Calculated properties

Task: estimate the PBEsol result for 2H-CuCrO2 (90-degree spiral spin configuration).
Answer: maximum site-projected spin moment 2.812 μ_B and magnetic energy difference ΔE vs. the FM-start calculation -1.604 meV per Cr atom
When CuCrO2 (R-3m) is measured, the ordered moment is 2.8 μB (for Cr, give or take 0.2, the largest moment of an elliptical helix, at 5 K, by neutron diffraction, on a single crystal).

Q: What does HSE06+D3(BJ) give for C4H12Br2CuN20 (P4nc) (cell parameters taken from C4H12Cl2CuN20)?
A: The maximum site-projected spin moment is 0.759 μ_B.

Task: estimate the AM05 result for Na2Mn3Cl8 (R-3m) (FM configuration).
Answer: maximum site-projected spin moment 4.515 μ_B

Q: What does WC give for SrRuOsO6 (P312) (remark: doubtful)?
A: The maximum site-projected spin moment is 1.083 μ_B.

Task: estimate the HSE06 result for SrCoO2Br (Cmcm).
Answer: maximum site-projected spin moment 1.808 μ_B

Q: What does r2SCAN give for orthorhombic CuGeO3 (remark: not the ground state)?
A: The maximum site-projected spin moment is 0.687 μ_B.

Task: estimate the LDA+U result for CaMnCl4 (P2/m).
Answer: maximum site-projected spin moment 4.622 μ_B

Task: estimate the rVV10 result for VPb2Br6 (C2/m) (cell parameters taken from VPb2I6).
Answer: maximum site-projected spin moment 2.679 μ_B

Q: What does r2SCAN give for Na2NiFeF7 (Imma) (remark: not the ground state)?
A: The maximum site-projected spin moment is 4.276 μ_B.
Experimentally, it has an ordered moment of 5 μB (weberite, for Fe).

Task: estimate the vdW-DF2 result for TiV2MoO6 (R3) (remark: doubtful).
Answer: maximum site-projected spin moment 1.491 μ_B

Task: estimate the vdW-DF-C09 result for Ba2LaRuO6 (P-1) (under biaxial strain of +0.5% in the (100) plane) (remark: not the ground state).
Answer: maximum site-projected spin moment 1.865 μ_B
In experiments on unstrained Ba2LaRuO6 (P-1), the ordered moment is 1.96 μB (powder, for Ru, neutron diffraction).

Q: What does HSE06 give for Fe6Al2N (P4/mmm)?
A: The maximum site-projected spin moment is 2.865 μ_B.

Task: estimate the EV93 result for clinopyroxene MnGeO3 (001) (film thickness 10.3 Å) (remark: not the ground state).
Answer: maximum site-projected spin moment 4.554 μ_B

Q: What does PBEsol+SOC give for LiFeHf2O6 (R3) (cell parameters taken from LiFeTi2O6)?
A: The maximum site-projected spin moment is 0.936 μ_B and the largest magnitude of the atomic orbital moment μL is 0.133 μ_B.

Q: What does r2SCAN give for a Te atom occupying a Sc lattice site in orthorhombic perovskite YScO3 (1/8 substitution) (remark: doubtful: the cell may not be fully relaxed)?
A: The maximum site-projected spin moment is 0.208 μ_B.

Task: estimate the HSE06 result for wolframite-type NiMoO4 (+1.6% uniaxial deformation along [010]).
Answer: maximum site-projected spin moment 1.734 μ_B, strain energy 1.292 meV/atom and axial stress under uniaxial loading (tensile positive) 2.603 GPa
When unstrained NiMoO4 (C2/m) is measured, the ordered moment is 1.62 μB (for Ni, 1.5 K, neutron powder diffraction).